Simulation summary

| Crystal | Space group | Case | measured | Method | Remark | Maximum zone-center phonon frequency (no LO-TO splitting) [cm-1] |
|---|---|---|---|---|---|---|
| BaMoO₄ (barium molybdate) | P2₁/m, monoclinic | - | BaMoO4 (I41/a): highest zone-centre phonon 892 cm⁻¹ (spontaneous Raman) | r²SCAN | has imaginary modes; without LO-TO splitting | 919 |
| Cr₂TiO₈ | C2/c, monoclinic | - | - | r²SCAN+rVV10 | without LO-TO splitting | 1074 |
| Pb2GeSn | P3m1 | -0.8% biaxial strain in the (0001) plane | - | PBEsol | without LO-TO splitting | 177 |
| In(TeO₃)Cl | P2₁/c, monoclinic | - | - | r²SCAN+rVV10 | without LO-TO splitting | 751 |
| LaFe₂Ge₂ | I4/mmm, tetragonal | uniaxially strained by -0.8% along [100] | - | HSE06 | without LO-TO splitting | 343 |
| Ir2In2B | Immm | at 1.5 GPa | - | r²SCAN | without LO-TO splitting | 620 |
| K₂TeI₄ | I4/mmm, tetragonal | - | - | r²SCAN | without LO-TO splitting | 130 |
| YTaAs | I4/mmm, tetragonal | (001) in-plane biaxial strain of +1.5% | - | PBEsol | without LO-TO splitting | 213 |